Simulation summary

monoclinic V2Cl3F (C2/m, no. 12) | r2SCAN+U+rVV10 | net spin moment: 0.00 Bohr magnetons per atom
LuNi2 Laves phase, on the lattice of PuNi2 | PBEsol+SOC | net spin moment: 0.00 Bohr magnetons per atom
monoclinic RbCeSn2Cl8 (C2/m, no. 12) | r2SCAN+U | net spin moment: 0.08 Bohr magnetons per atom
tetragonal VCrCo2 (P4/mmm, no. 123) | r²SCAN | net spin moment: 1.22 Bohr magnetons per atom
monoclinic Ba3Hg4Pb7 (C2/m, no. 12) | r²SCAN | net spin moment: 0.00 Bohr magnetons per atom
monoclinic La2Co4Cu5Ag (C2/m, no. 12) | r²SCAN (remark: the magnetic order is undecided) | net spin moment: 0.48 Bohr magnetons per atom
CuCoBr2I2 (P1) | r2SCAN+rVV10 | net spin moment: 0.00 Bohr magnetons per atom
orthorhombic InCrFBrCl (Pmmm, no. 47), 1 + 1 superlattice | PBEsol | net spin moment: 0.80 Bohr magnetons per atom
orthorhombic Si2(CN2)N2 (Aea2, no. 41) | r²SCAN | net spin moment: 0.00 Bohr magnetons per atom
triclinic CuNi2Mn3(PO4)6 (P1, no. 1) | r2SCAN+U | net spin moment: 0.33 Bohr magnetons per atom
orthorhombic Cs2Te3 (Cmc21, no. 36) | r²SCAN | net spin moment: 0.00 Bohr magnetons per atom
MgTa2N4 (P2/c) | r²SCAN | net spin moment: 0.00 Bohr magnetons per atom
Heusler FeCo2Ge (Fm-3m, no. 225), -1% biaxial strain in the (110) plane | PBEsol | net spin moment: 1.37 Bohr magnetons per atom [experimental value: unstrained FeCo2Ge (Fm-3m): saturation moment per atom = 1.427 μB (polycrystal, 1.8 K, VSM)]
cubic PF3 (P213, no. 198) | r2SCAN+rVV10 | net spin moment: 0.00 Bohr magnetons per atom
monoclinic RbPb2I4Br (C2/m, no. 12) | vdW-DF3-opt2 | net spin moment: 0.00 Bohr magnetons per atom
monoclinic Pt7Ni3 (C2/m, no. 12), spins alternating (010) planes | r²SCAN | net spin moment: 0.00 Bohr magnetons per atom
tetragonal V3W5Cu2 (P4/mmm, no. 123) | r²SCAN | net spin moment: 0.00 Bohr magnetons per atom
tetragonal YNiBC (P4/nmm, no. 129) | r²SCAN | net spin moment: 0.00 Bohr magnetons per atom
trigonal TiWAl10 (P312, no. 149), +1% biaxial strain in the (0001) plane | PBEsol (remark: doubtful) | net spin moment: 0.04 Bohr magnetons per atom
rhombohedral Hf6Zn7 (R-3m, no. 166) | r²SCAN | net spin moment: 0.00 Bohr magnetons per atom
trigonal NiGa2S4 (P-3m1, no. 164) | r2SCAN+rVV10 | net spin moment: 0.00 Bohr magnetons per atom
tetragonal ordered Mg0.2Hg0.8O (I-4m2, no. 119) | r2SCAN+rVV10 | net spin moment: 0.00 Bohr magnetons per atom
Ru3Co4Sn2 (P-3m1) | AM05+SOC (remark: not the ground state) | net spin moment: 0.33 Bohr magnetons per atom
monoclinic Rb2BaPaSe4 (P2/m, no. 10) | r2SCAN+rVV10 | net spin moment: 0.00 Bohr magnetons per atom